First-principles data

Calculations on chalcopyrite lithium selenogallate (LiGaSe2) with PET-OMAD-S (machine-learned potential) yield a lowest optical phonon at the zone centre (negative if imaginary) of 67.71 cm⁻¹, a mean linear thermal expansion coefficient at 300 K of 10.36 10⁻⁶/K, a mean Grüneisen parameter at 300 K of 0.706, a heat capacity at constant pressure at 300 K of 91.76 J/(mol K) and an entropy at 298.15 K of 132.32 J/(mol K). Measurements on LiGaSe2 (Pna21) find a heat capacity of 96.2 J/(mol K) (295 K, calorimetry).
With DFT (PBEsol), we obtain for A15 Ta3Au (space group Pm-3n) a lowest optical phonon at the zone centre (negative if imaginary) of 77.40 cm⁻¹, a mean linear thermal expansion coefficient at 300 K of 7.364 10⁻⁶/K, a mean Grüneisen parameter at 300 K of 2.031, a heat capacity at constant pressure at 300 K of 101.72 J/(mol K) and an entropy at 298.15 K of 169.76 J/(mol K).
Calculations on hexagonal Ta2MoN3 (space group P-6m2) with PET-OMAD-S (machine-learned potential) yield a lowest optical phonon at the zone centre (negative if imaginary) of 113.8 cm⁻¹, a mean linear thermal expansion coefficient at 300 K of 5.464 10⁻⁶/K, a thermal expansion coefficient across the c axis at 300 K of 5.375 10⁻⁶/K, a thermal expansion coefficient along the c axis at 300 K of 5.643 10⁻⁶/K, a mean Grüneisen parameter at 300 K of 1.712 and a heat capacity at constant pressure at 300 K of 117.54 J/(mol K).
With PET-OMAD-S (machine-learned potential), we obtain for purple plague (AuAl2) (space group Fm-3m) a lowest optical phonon at the zone centre (negative if imaginary) of 221.4 cm⁻¹, a mean linear thermal expansion coefficient at 300 K of 11.57 10⁻⁶/K, a mean Grüneisen parameter at 300 K of 1.678, a heat capacity at constant pressure at 300 K of 69.78 J/(mol K) and an entropy at 298.15 K of 91.17 J/(mol K).
Calculations on D022 TiAl3 (space group I4/mmm) (at 3 GPa) with DFT (PBEsol) yield a lowest optical phonon at the zone centre (negative if imaginary) of 211.1 cm⁻¹, a mean linear thermal expansion coefficient at 300 K of 9.455 10⁻⁶/K, a thermal expansion coefficient across the c axis at 300 K of 9.504 10⁻⁶/K, a thermal expansion coefficient along the c axis at 300 K of 9.358 10⁻⁶/K, a mean Grüneisen parameter at 300 K of 1.460 and a heat capacity at constant pressure at 300 K of 88.80 J/(mol K). In the lab, TiAl3 (I4/mmm) at ambient pressure shows a linear thermal expansion coefficient of 13.5 10⁻⁶/K and a linear thermal expansion coefficient of 14 10⁻⁶/K. In the lab, TiAl3 (I4/mmm) at ambient pressure shows a linear thermal expansion coefficient of 10.65 10⁻⁶/K (293 to 1143 K) and a heat capacity of 90.48 J/(mol K) (powder, 298.15 K, adiabatic calorimetry).
With DFT (PBEsol), we obtain for WC-type molybdenum monophosphide (MoP) (at 4 GPa) a lowest optical phonon at the zone centre (negative if imaginary) of 421.0 cm⁻¹, a mean linear thermal expansion coefficient at 300 K of 4.739 10⁻⁶/K, a thermal expansion coefficient across the c axis at 300 K of 4.739 10⁻⁶/K, a thermal expansion coefficient along the c axis at 300 K of 4.738 10⁻⁶/K, a mean Grüneisen parameter at 300 K of 1.421 and a heat capacity at constant pressure at 300 K of 42.32 J/(mol K).
Calculations on CdHgSe2 (space group R3m) with DFT (PBEsol) yield a lowest optical phonon at the zone centre (negative if imaginary) of 24.55 cm⁻¹, a mean linear thermal expansion coefficient at 300 K of 3.689 10⁻⁶/K, a mean Grüneisen parameter at 300 K of 0.409, a heat capacity at constant pressure at 300 K of 96.80 J/(mol K) and an entropy at 298.15 K of 184.84 J/(mol K).
Calculations on SnOS (space group P213) with PET-OMAD-S (machine-learned potential) yield a lowest optical phonon at the zone centre (negative if imaginary) of 106.3 cm⁻¹, a mean linear thermal expansion coefficient at 300 K of 7.709 10⁻⁶/K, a mean Grüneisen parameter at 300 K of 1.095, a heat capacity at constant pressure at 300 K of 64.32 J/(mol K) and an entropy at 298.15 K of 75.66 J/(mol K).